First-principles data

Within r2SCAN, Co4AlSiO8 (F-43m) (+2.4% uniaxial strain along [111]) (remark: doubtful: the cells may be in different spin or electronic states, so their differences needn't come from the stated change) is found to have a density of electronic states g(E) within roughly 0.4 eV on either side of the Fermi level of 0.303 states/eV per atom, a spin polarisation near the Fermi level of -99.72 % and a largest local spin magnetic moment μ_spin of 2.740 Bohr magnetons.
AgGa (P-6m2) was studied in PBEsol, where its mean Fermi velocity ⟨v_F⟩ equals 11.72 10⁵ m/s, its Drude plasma energy ħω_p averaged over directions equals 7.689 eV, its bare in-plane plasma frequency ω_p,ab equals 7.624 eV, its c-axis Drude plasma frequency equals 7.819 eV, its orientationally averaged ρλ figure of merit equals 10.43 10⁻¹⁶ Ω m² and its ρλ figure of merit for basal-plane transport equals 10.54 10⁻¹⁶ Ω m².
sodium yttrium sulfide (R-3m) (at p = 2 GPa) was studied in PBEsol, where its average volume per atom equals 21.2 Å3/atom. When NaYS2 (R-3m) at ambient pressure is measured, the volume is 22.49 Å³/atom (302 K, diffraction).
Ni6Si2B (P-62m) was studied in r²SCAN, harmonic, where its min. optical phonon freq. at Γ (DFT-r2SCAN, neg. if imag.) equals 160 cm⁻¹, its highest Γ-point phonon frequency without LO-TO splitting (r2SCAN) equals 581 cm⁻¹, its lowest wavenumber of the cell-doubling phonons calculated with r2SCAN (negative if imaginary) equals -23 cm⁻¹, its r2SCAN imaginary soft-mode frequency (most negative value, 0 if none) equals -23 cm⁻¹ and its maximum phonon energy ħω_max (r²SCAN) equals 650 cm⁻¹.
PbZnS2 (P-4m2) was studied in PET-OMAD-S (machine-learned potential), where its lowest Γ-point phonon frequency excluding acoustic modes (imaginary reported as negative) equals 47.26 cm⁻¹.
K2(BF4)F (C2/m) (spin-restricted) was studied in r²SCAN+rVV10, where its calculated density equals 2.44 g/cm^3 and its cohesive energy (E_coh) equals 4.71 eV/atom.
Within PBEsol, CaYS2 (R-3m) is found to have a resistivity ρ at 300 K of 19.7 μΩ cm.
Li3Sb (Fm-3m) (+0.8% biaxial strain in the (001) plane) was studied in MS2, where its orientationally averaged effective hole mass (harmonic average) equals 0.298 mₑ, its strain energy equals 0.297 meV atom⁻¹ and its average in-plane stress (tensile positive) equals 0.346 GPa.
Within DD-r²SCANH with spin-orbit coupling, Cs2SnICl3 (Cmc2_1) is found to have a calculated VBM–CBM gap of 3.20 eV.
Within r2SCAN, NaLiBe2F6 (P4_32_12) is found to have an average volume per atom of 10.9 Å3/atom.
A sheet of CrSiTe3 (R-3) (2 layers) was studied in rev-vdW-DF2, where its cleaving energy equals 0.32 J/m².
BaCdSb2 (P4/nmm) was studied in r²SCAN+rVV10, where its average volume per atom equals 31.8 Å3/atom.
RbSbO3 (R-3) was studied in optB86b-vdW, where its formation enthalpy equals -1.70 eV/atom.
Within MS2, GaAlP2 (P-4m2) (remark: doubtful) is found to have an electron band mass of 0.34 mₑ.
Within r2SCAN, CsTlCl3 (Fm-3m) is found to have a calculated density of 4.23 g/cm^3, a decomposition energy ΔE_d (compound minus competing phases) of 4 meV atom⁻¹ and a cohesive energy (E_coh) of 2.90 eV/atom.
Within r²SCAN+D4, anticotunnite lithium sulfide is found to have a calculated density of 1.79 g/cm^3 and a decomposition energy ΔE_d (compound minus competing phases) of 58 meV atom⁻¹. When Li2S (Fm-3m) is measured, the density is 1.66 g/cm³ (given as specific gravity).